DFT results

formula, space group, case, theory, remark, result, measured
monoclinic Pr2MgPtO6, P21/c, -, r2SCAN, -, minimum Pt–O interatomic distance 2.02 Å; minimum Mg–O interatomic distance 2.04 Å; minimum Pr–O interatomic distance 2.39 Å, -
cubic LiMgHgAs, F-43m, -, PET-OMat-S (machine-learned potential), -, atomic volume 20 Å^3/atom, -
MnRhPdGa, F-43m, -, PBEsol, -, lowest zone-centre optic mode frequency (negative when imaginary) 155.1 cm-1, -
tetragonal Zr8Cu2AsP, P4/m, (2+2) SL, LDA, doubtful: it includes the strain energy of another functional's geometry, formation energy from the elements -0.6 eV per atom, -
amorphous Si67Al33 oxynitride with 39% N, -, -, r2SCAN+rVV10, a learned potential made the glass, ⟨Z*⟩ of Al 2.80 e; ⟨Z*⟩ of N -2.19 e; ⟨Z*⟩ of O -1.88 e; ⟨Z*⟩ of Si 3.21 e, -
orthorhombic Mg3Ir2P2, Cmcm, (010) facet, r2SCAN, -, work function φ 2.7 eV, -
hexagonal Mg2Cu3Si, P63/mmc, -, r2SCAN, -, EFG Vzz (Mg) -0.73 ×10²¹ V/m²; (Vxx − Vyy)/Vzz at the Mg site 0.00; magnitude of CQ(Mg) 3.53 MHz; highest NQR transition frequency for Mg 1.06 MHz; EFG Vzz (Cu) -3.52 ×10²¹ V/m²; (Vxx − Vyy)/Vzz at the Cu site 0.19, -
antiferroelectric orthorhombic PbHfO3, -, -, LDA, -, atomic volume 14 Å^3/atom, "volume = 14.10 Å³/atom (100 K, diffraction)"
Mg2Ni7, C2/m, -, r2SCAN, -, stiffness coefficient c11 252 GPa; stiffness coefficient c12 107 GPa; stiffness coefficient c13 88.3 GPa; stiffness coefficient c22 243 GPa; stiffness coefficient c23 82.0 GPa; stiffness coefficient c33 284 GPa, -
cubic Hg7Cd24RhTe32, P-43m, -, r2SCAN+rVV10, -, net spin moment 0.0 μB/atom, -
rhombohedral Pb2YUS6, R3, -, r2SCAN+rVV10 shifted to the HSE06 gap, -, "calculated offset of the absorption onset above the band gap 0.28 eV; direct absorption edge (α = 10 μm⁻¹) 2.68 eV; coefficient of direct absorption for 589 nm light 0.00 per μm; ideal solar cell efficiency η (thickness L = 0.5 μm, direct absorption) 11.8 %", -
L21 Co2TiAl, -, -, r2SCAN with spin–orbit coupling, -, orbital magnetic moment of cobalt with spins along c 0.032 μB, -
single-layer MoTe2 contacted by Y(0001), -, -, r2SCAN+rVV10, -, Wad (unrelaxed) 1.76 J m-2; vertical distance between the monolayer and the surface 2.65 Å; work function Φ of the contact 3.32 eV; change in vacuum level upon adsorption of the 2D material 1.06 eV, -
SrLaInO4, Pca21, Y on Sr's site, r2SCAN with HSE06 band edges, -, E(+/−) - E_VBM 4.10 eV; E_CBM - E(+/−) 0.21 eV, -
triclinic C6H16O4P2, P-1, under 4 GPa pressure, r2SCAN+D3(BJ), -, atomic volume 7 Å^3/atom, "C6H16O4P2 (P-1) at ambient pressure: volume = 9.21 Å³/atom (294 K, diffraction)"
tetragonal Ir4Si5, P-4c2, 193Ir Mössbauer spectroscopy, r2SCAN, -, average isomer shift relative to Ir metal -0.17 mm/s, -